Calculated properties

When Sb on Ge's site next to Si on Ge's site in diamond-cubic Ge [Fd-3m] is calculated with DFT-HSE06, the net spin moment (charge +1) is 0 μB. We ran r2SCAN+U on V4O9 [C2/m] and found that its electron mass (along a) is 3.8 m_e, its electron mass (along b) is 4.5 m_e and its electron mass (along c) is 31 m_e. When trigonal Bi1 Ge1 O6 Sb1 [P312] is calculated with DFT-r2SCAN, the largest longitudinal e is 0.28 C/m², the largest longitudinal d is 2.0 pC/N, the largest shear d is 4.3 pC/N, the size of hydrostatic d is 0.0 pC/N, the largest longitudinal g is 10.0 mV m/N and the largest thickness coupling k2 is 0.1 %. When orthorhombic Cr2 Fe1 O8 Rb1 [Pnma] is calculated with r2SCAN+U, the shear modulus is 23.2 GPa, the Young's modulus is 56.7 GPa, the Poisson ratio is 0.22, the density is 3.53 g/cm³, the hydrostatic bulk modulus is 30.4 GPa and the universal anisotropy index is 0.79. We ran DFT-r2SCAN on tetragonal Pt6 Th1 Y1 [P4/mmm] and found that its nearest neighbours (Pt–Pt) is 2.91 Å, its nearest neighbours (Y–Pt) is 2.91 Å and its nearest neighbours (Th–Pt) is 2.94 Å. When hexagonal C15H15Hf [P63/m] is calculated with r2SCAN+rVV10, the other spins edge below the valence band top is 0.92 eV and the other spins edge above the conduction band bottom is 1.16 eV. In the lab, unstrained HfO2 (monoclinic, P21/c) shows a smallest direct gap of 5.61 eV (powder, 300 K, diffuse reflectance). We ran DFT (LDA) on monoclinic HfO2 [P21/c] (+1% biaxial strain parallel to (010)) and found that its calculated smallest direct gap is 3.949 eV. We ran DFT-HSE06 on rhombohedral Bi3 K3 Pu1 S8 [R-3m] and found that its calculated band gap is 1.9 eV. When orthorhombic Mn2 Pt5 Zn1 [Pbam] is calculated with DFT-r2SCAN, the mean Bader basin volume (Mn) is 9.8 Å³, the mean Bader basin volume (Pt) is 17.6 Å³ and the mean Bader basin volume (Zn) is 10.4 Å³. When BaCuSn [P-6m2] is calculated with WC, the density of states within about 0.2 eV of the Fermi level is 0.903 states/eV per atom and the mean Fermi velocity is 3.415 10⁵ m/s. We ran DFT-r2SCAN on tetragonal Be2 Co1 Fe1 Ir2 Si2 [P-4m2] and found that its mean Bader charge (Fe) is -0.27 e, its mean Bader charge (Co) is -0.25 e, its mean Bader charge (Ir) is -2.66 e, its mean Bader charge (Be) is 1.62 e and its mean Bader charge (Si) is 1.31 e. We ran DFT-r2SCAN on hexagonal Nb1 Re1 Si1 [P-62m] and found that its nearest neighbours (Re–Si) is 2.41 Å and its nearest neighbours (Nb–Si) is 2.66 Å. When LuCu6N8 [Fm-3m] (on the lattice of LuCu6O8) is calculated with optB86b-vdW (remark: doubtful: the run may have ended in a false, metastable or unconverged electronic or spin state), the magnetic moment is 0.0 μB/atom. Experimentally, unstrained ZnS (15-layer polytype, R3m) has a volume of 19.85 Å³/atom (diffraction). When 15R-ZnS (+0.75% [0001] uniaxial strain) is calculated with PET-OMat-S (machine-learned potential), the volume is 20 Å³/atom. We ran r2SCAN+rVV10 on amorphous zirconium titanium lanthanum oxide (Zr0.5Ti0.39La0.11O1.945) (remark: a learned potential made the glass; this method failed its lab check; its conductivities tend to be low) and found that its Allen-Feldman thermal conductivity (100 K) is 0.456 W/(m K), its Allen-Feldman thermal conductivity (150 K) is 0.660 W/(m K), its Allen-Feldman thermal conductivity (200 K) is 0.809 W/(m K), its Allen-Feldman thermal conductivity (250 K) is 0.914 W/(m K), its Allen-Feldman thermal conductivity (400 K) is 1.08 W/(m K) and its Allen-Feldman thermal conductivity (500 K) is 1.13 W/(m K). We ran r2SCAN+rVV10 on Al (111) [Fm-3m] on Sc2O2S (0001) [P63/mmc] and found that its shortest distance across is 1.90 Å and its interface dipole is 0.924 eV. We ran DFT-r2SCAN on α-Ta5Si3 (110) (outermost layer 2 Ta, subsurface Si) and found that its work function is 4.2 eV. When double perovskite Nd2MgTiO6 is calculated with DFT-HSE06 (remark: 4f levels left out), the calculated band gap is 5.0 eV. When trigonal C1 In1 Nb1 Ta1 [P-3m1] is calculated with WC, the calculated band gap is 0.0 eV. When CaSeO3 [P21/c] is calculated with DFT-r2SCAN, the elastic constant (C46) is -3.7 GPa. When monoclinic Ca1 Mg4 O12 V3 [Cc] is calculated with r2SCAN+U, the electrons per atom (filled shells, V 3d) is 2.9, the band centre from the valence band top (filled shells, V 3d) is -5.10 eV, the electrons per atom (filled shells, O 2p) is 5.1 and the band centre from the valence band top (filled shells, O 2p) is -4.25 eV. We ran r2SCAN+rVV10 on tetragonal Ba2 Bi5 In2 [P4/mmm] and found that its shear modulus is 9.2 GPa, its Young's modulus is 25.7 GPa, its Poisson ratio is 0.40, its density is 8.51 g/cm³, its hydrostatic bulk modulus is 42.2 GPa and its universal anisotropy index is 3.7. We ran PBEsol+SOC on orthorhombic Au1 In1 Pd1 Pt1 [Pmmm] and found that its plasma energy is 3.5 eV, its root mean square Fermi speed is 0.68 ×10⁶ m/s, its states of both spins at Fermi level is 0.17 per eV per atom, its electron phonon coupling lambda is 0.12, its transport electron phonon coupling is 0.13 and its phonon energy below which half of the transport coupling lies is 11 meV. We ran r2SCAN+U on triclinic Gd2 O7 V2 [P-1] and found that its nearest neighbours (V–O) is 1.68 Å and its nearest neighbours (Gd–O) is 2.20 Å.